With r²SCAN+rVV10, we obtain for PbO₂ (P2₁/m) a modulus of rigidity of 14.6 GPa, a Young's modulus of elasticity of 37.1 GPa, a Poisson's ratio of 0.27, a ρ_calc of 7.85 g cm⁻³, a hydrostatic bulk modulus of 18.2 GPa and a universal elastic anisotropy index of 5.1. In the lab, PbO2 (P42/mnm) shows a density of 9.37 g/cm³ (298 K). In the lab, PbO2 (rutile type, P42/mnm) shows a bulk modulus of 175 GPa.

With r²SCAN, we obtain for HfNb₂Sb (Cmcm) a modulus of rigidity of 46.6 GPa, a Young's modulus of elasticity of 127 GPa, a Poisson's ratio of 0.36, a ρ_calc of 10.1 g cm⁻³, a hydrostatic bulk modulus of 152 GPa and a universal elastic anisotropy index of 1.6.

Calculations on YSc3O6 (R3) with r²SCAN yield a modulus of rigidity of 81 GPa and a Young's modulus of elasticity of 210 GPa.

Calculations on MnFeSi (P3m1) with r²SCAN yield a modulus of rigidity of 147 GPa, a Young's modulus of elasticity of 346 GPa, a Poisson's ratio of 0.18, a ρ_calc of 7.21 g cm⁻³, a hydrostatic bulk modulus of 178 GPa and a universal elastic anisotropy index of 0.23.

With r²SCAN, we obtain for Fe₃Co₃Si₂ (R3m) a modulus of rigidity of 126 GPa and a Young's modulus of elasticity of 322 GPa.

Calculations on HfTe₅ (Cmcm) with r²SCAN+rVV10 yield a modulus of rigidity of 12.8 GPa, a Young's modulus of elasticity of 32.9 GPa, a Poisson's ratio of 0.28, a ρ_calc of 6.72 g cm⁻³, a hydrostatic bulk modulus of 21.6 GPa and a universal elastic anisotropy index of 11. As measured, it has a density of 6.806 g/cm³ (298 K, pycnometry).

With r²SCAN+rVV10, we obtain for Sr₃P₄ (Fdd2) a modulus of rigidity of 30.4 GPa, a Young's modulus of elasticity of 75.2 GPa, a Poisson's ratio of 0.24, a ρ_calc of 3.56 g cm⁻³, a hydrostatic bulk modulus of 48.0 GPa and a universal elastic anisotropy index of 0.05.

Calculations on Ca₂YPd₉ (P4/mmm) with r²SCAN yield a modulus of rigidity of 38.8 GPa, a Young's modulus of elasticity of 105 GPa, a Poisson's ratio of 0.35, a ρ_calc of 9.10 g cm⁻³, a hydrostatic bulk modulus of 117 GPa and a universal elastic anisotropy index of 1.4.

With r²SCAN+rVV10, we obtain for Y2Rh3AuHg2 (Pm) a modulus of rigidity of 44 GPa and a Young's modulus of elasticity of 119 GPa.

With r²SCAN+rVV10, we obtain for VSb₇As₂₄Te₄₈ (Cm) a modulus of rigidity of 14 GPa and a Young's modulus of elasticity of 35 GPa.

With r²SCAN+rVV10, we obtain for Li₅AsO (Pna2₁) a modulus of rigidity of 24 GPa and a Young's modulus of elasticity of 59 GPa.

Calculations on Ba2CuTeO6 (I4/mmm) with r²SCAN+U yield a modulus of rigidity of 65 GPa and a Young's modulus of elasticity of 166 GPa.

With r²SCAN, we obtain for orthorhombic Bi₂SiO₅ (Cmc2₁) a modulus of rigidity of 51.3 GPa, a Young's modulus of elasticity of 125 GPa, a Poisson's ratio of 0.22, a ρ_calc of 7.82 g cm⁻³, a hydrostatic bulk modulus of 74.4 GPa and a universal elastic anisotropy index of 0.30. Measurements on Bi2SiO5 (monoclinic ferroelectric, Cc) find a bulk modulus of 69 GPa (300 K, high-pressure synchrotron powder XRD).

Calculations on VRh3Zn2 (P4/mmm) with r²SCAN yield a modulus of rigidity of 83.8 GPa, a Young's modulus of elasticity of 222 GPa, a Poisson's ratio of 0.32, a ρ_calc of 10.1 g cm⁻³, a hydrostatic bulk modulus of 210 GPa and a universal elastic anisotropy index of 0.57.

Calculations on CaMgBi (I4/mmm) with r²SCAN+rVV10 yield a modulus of rigidity of 28.9 GPa, a Young's modulus of elasticity of 70.7 GPa, a Poisson's ratio of 0.22, a ρ_calc of 5.43 g cm⁻³, a hydrostatic bulk modulus of 42.7 GPa and a universal elastic anisotropy index of 0.41.

With r²SCAN+rVV10, we obtain for C₄H₁₂N₂O₈P₂Zn₂ (P1̄) a modulus of rigidity of 20.3 GPa, a Young's modulus of elasticity of 51.1 GPa, a Poisson's ratio of 0.26, a ρ_calc of 2.63 g cm⁻³, a hydrostatic bulk modulus of 31.0 GPa and a universal elastic anisotropy index of 1.3.

Calculations on Li₈Mg₃Zn₃S₁₀ (Pmm2) with r²SCAN yield a modulus of rigidity of 31 GPa and a Young's modulus of elasticity of 78 GPa.

With r²SCAN+rVV10, we obtain for Ba₂SiSe₃S (P2₁/m) a modulus of rigidity of 14.5 GPa, a Young's modulus of elasticity of 37.5 GPa, a Poisson's ratio of 0.29, a ρ_calc of 4.63 g cm⁻³, a hydrostatic bulk modulus of 28.6 GPa and a universal elastic anisotropy index of 2.5.

Calculations on Ce2Mn3Cu9As7 (P-6) with r²SCAN yield a modulus of rigidity of 45 GPa.

Calculations on Co7Ge (Pmm2) with r²SCAN yield a modulus of rigidity of 83.6 GPa, a Young's modulus of elasticity of 221 GPa, a Poisson's ratio of 0.32, a ρ_calc of 9.15 g cm⁻³, a hydrostatic bulk modulus of 206 GPa and a universal elastic anisotropy index of 0.26.

With r²SCAN+rVV10, we obtain for AuGaTeS (Cc) a modulus of rigidity of 16 GPa and a Young's modulus of elasticity of 42 GPa.

With r²SCAN, we obtain for Co₃Ir₄Sb (P4/mmm) a modulus of rigidity of 109 GPa and a Young's modulus of elasticity of 285 GPa.

With r²SCAN, we obtain for Y₃ZnAl₃Si₂ (P6̄2m) a modulus of rigidity of 56.1 GPa, a Young's modulus of elasticity of 139 GPa, a Poisson's ratio of 0.24, a ρ_calc of 4.43 g cm⁻³, a hydrostatic bulk modulus of 88.8 GPa and a universal elastic anisotropy index of 0.38.